AgAlHg<sub>2</sub>SSe<sub>3</sub> (Cm, no. 8)
functional: PBEsol
G<sub>VRH</sub>: 16.50 GPa
modulus of elasticity (Hill average): 45.10 GPa
polycrystalline Poisson's ratio ν (Hill average): 0.367
longitudinal acoustic velocity (polycrystalline average): 3.455 km/s
speed of sound (shear waves, polycrystal): 1.585 km/s
elastic-constant Debye temperature T<sub>D</sub>: 180.8 K

CoFe<sub>2</sub> (Fd-3m, no. 227), with the lattice vectors of Fe<sub>2</sub>Pd
functional: HSE06
magnetic moment per atom: 2.6 μ_B/atom

Mo<sub>3</sub>Nb<sub>2</sub>W<sub>2</sub>(1 0 0) slab (C2/m, no. 12), film 5.0 angstroms in thickness
functional: r2SCAN+SOC
work function: 4.0 eV

CuMgRhO4 (Imma), at 600 K
functional: r2SCAN
3rd-order/2nd-order force ratio in percent for thermal displacements with classical statistics: 23
percentage contribution of four-phonon processes to the scattering of heat-carrying phonons: 7
tunnelling contribution as a percentage of thermal conductivity: 6

MoN<sub>3</sub>Y (C2/c, no. 15)
functional: r2SCAN
elastic stiffness C46: 7.1 GPa

In<sub>3</sub>N<sub>7</sub>Sc<sub>4</sub> (R3m, no. 160)
functional: PET-OMat-S (machine-learned potential)
enthalpy of formation: -1.0 eV atom⁻¹

BaO<sub>5</sub>Pr<sub>2</sub>Zn(1 0 1) slab (I4/mcm, no. 140), terminated by half a plane of O over Pr, from the bulk band edges
functional: HSE06
remark: 4f levels left out
surface electron affinity (EA): 1.6 eV

MoO<sub>2</sub>Cl<sub>2</sub>·H<sub>2</sub>O (Pmn2<sub>1</sub>, no. 31), hole carriers
functional: HSE06 + SOC
peak thermoelectric power factor per relaxation time at room temperature: 25 ×10¹⁰ W/(m K² s)
peak thermoelectric power factor per relaxation time at 600 K: 30 ×10¹⁰ W/(m K² s)
peak thermoelectric power factor per relaxation time at 900 K: 29 ×10¹⁰ W/(m K² s)

Ga<sub>3</sub>LaO<sub>7</sub>Sr (Cmm2, no. 35), hole carriers
functional: HSE06 + SOC
thermopower at 600 K for a doping level of 1e+18 cm⁻³: 726 μV/K
thermopower at 600 K for a doping level of 1e+19 cm⁻³: 528 μV/K
thermopower at 600 K for a doping level of 1e+20 cm⁻³: 332 μV/K
thermopower at 600 K for a doping level of 1e+21 cm⁻³: 152 μV/K

BaHLuTe<sub>2</sub> (P4/mmm, no. 123)
functional: PET-MAD-S 1.6 (machine-learned potential)
frequency of the lowest Γ-point optical mode (negative values denote imaginary frequencies): 47.60 cm^-1

Ba<sub>2</sub>Bi<sub>3</sub>MgPd<sub>4</sub> (P-4m2, no. 115)
functional: r2SCAN+rVV10
average Bader volume of Ba: 27.0 Å³
average Bader volume of Mg: 8.4 Å³
average Bader volume of Pd: 25.9 Å³
average Bader volume of Bi: 28.7 Å³

bismuth sulfate (C2/c, no. 15)
functional: r2SCAN
valence-band separation E<sub>v1</sub> − E<sub>v2</sub>: 0.07 eV

Cl<sub>13</sub>Mo<sub>6</sub>Na(0 1 -1) slab (P-1, no. 2), terminated by Na (out of NaCl) over Cl (out of NaCl) and Cl
functional: r2SCAN+U+rVV10
E<sub>surf</sub>: 0.1 J/m2

Cd3ZnTe4 (I-42m)
functional: HSE06 + SOC
intrinsic carrier concentration n<sub>i</sub> at T = 900 K: 2.2e+15 cm⁻³

FeH<sub>6</sub>U (C2/m, no. 12)
functional: r2SCAN
magnetic moment per atom: 0.2 μ_B/atom

HgTe (F-43m)
functional: r2SCAN
crystallographic density D<sub>x</sub>: 7.676 g/cm3
average nearest-neighbor distance ⟨d<sub>NN</sub>⟩: 2.846 angstrom
unit-cell edge length a: 6.573 angstrom
⟨d<sub>NN</sub>⟩ (Hg site, 4-fold coordination): 2.846 angstrom
experiment: density 8.07 g/cm³ (coloradoite, natural mineral, specific gravity), a = 6.453 Å